DFT results

Ti4Nb3C3N4 (I4mm) was studied in MACE-MPA-0 (machine-learned potential), where its elastic constant C44 equals 136.5 GPa and its Poisson's ratio (Hill average) equals 0.259. orthorhombic Ca3Pd2Al9 (No. 71) was studied in DFT (r2SCAN), where its shear modulus equals 53.1 GPa, its Young's modulus equals 128 GPa, its Poisson ratio equals 0.21, its density equals 3.54 g/cm³, its hydrostatic bulk modulus equals 72.8 GPa and its universal anisotropy index equals 0.10. Within HISS+SOC, monoclinic Na2TlInBr4 (No. 10) is found to have a computed band gap of 3.16 eV. Within DFT (r2SCAN), YAgS2 (Pnma) is found to have a field gradient Vzz (Ag) of -8.52 ×10²¹ V/m², a field gradient's asymmetry (Ag) of 0.93, a field gradient Vzz (Y) of -3.89 ×10²¹ V/m² and a field gradient's asymmetry (Y) of 0.32. the Pnma iron monoboride (210)/Pm-3m BaMoO3(100) interface was studied in r²SCAN+rVV10, where its work of separation equals 2.05 J/m², its shortest distance across equals 2.11 Å and its contact potential equals 1.85 eV. orthorhombic Rb5Au2OCl (No. 71) was studied in r²SCAN+rVV10, where its energy above hull equals 84 meV/atom, its cohesive energy equals 2.69 eV/atom, its density equals 4.53 g/cm³ and its formation energy with spin-orbit coupling equals -0.888 eV/atom. Within DFT (r2SCAN), RbCaZnF6 (Imma) is found to have an energy above hull of 31 meV/atom, a cohesive energy of 4.02 eV/atom and a density of 3.70 g/cm³. Within SOGGA, tetragonal FePt2Zn (No. 123) is found to have a lowest optical phonon at the zone centre (negative if imaginary) of 85.97 cm⁻¹. Within DFT (r2SCAN), orthorhombic Sr2NiSi (No. 63) is found to have a density of 4.43 g/cm³, an energy above competing phases of 163 meV/atom, a cohesive energy of 3.49 eV/atom and a states at Fermi level of 0.29 per eV per atom. Within rVV10, triclinic C16H24B2P2 (No. 2) (at 0.5 GPa) is found to have a volume of 9.0 Å³ per atom. In the lab, C16H24B2P2 (P-1) at ambient pressure shows a volume of 9.55 Å³/atom (99 K, diffraction). Within DFT (r2SCAN), monoclinic Ca3PdSn3 (No. 12) is found to have an elastic constant (C46) of 2.3 GPa. ZnTaO3 (P-1) was studied in DFT (r2SCAN), where its net moment equals 0.00 μB per atom. Within DFT (r2SCAN), orthorhombic Ca3Pd4Si4 (No. 71) is found to have a unscreened plasma energy of free electrons of 4.33 eV, a least unscreened plasma energy over polarisations of 3.14 eV, a lowest plasmon of 14.35 eV, a plasmonic quality −ε1/ε2 at 633 nm of 0.76, a sunlight absorbed by an opaque piece of 37 % and a daylight through a 10 nm film of 44 %. Within PBEsol+DMFT at 600 K with a fixed double counting, paramagnetic, high-pressure monoclinic niobium trisulphide is found to have a paramagnet's gap by DMFT of 0.0 eV, a mass enhancement by DMFT of 1.09, an electronic heat capacity coefficient γ by DMFT, per formula unit of 1.2 mJ/(mol K²), an instantaneous local moment by DMFT of 1.66 μB and a lasting local moment by DMFT of 0.10 μB. As measured, it has a band gap of 0.38 eV (type II, Peierls gap 2Δ of the charge-density-wave state). Within DFT (r2SCAN), tetragonal YPdAu (No. 107) is found to have a reflectance (450 nm) of 40 %, a reflectance (550 nm) of 34 %, a reflectance (633 nm) of 41 % and a reflectance (650 nm) of 44 %. Within hybrid DFT (HSE06), P-4m2 AlGaAs2(100) [zincblende (110)]/P-4m2 InGaAs2(112) [zincblende (110)], coincidence cell 3 (remark: not checked against measurements) is found to have a valence offset (film less substrate) of -0.40 eV and a conduction offset (film less substrate) of 0.77 eV.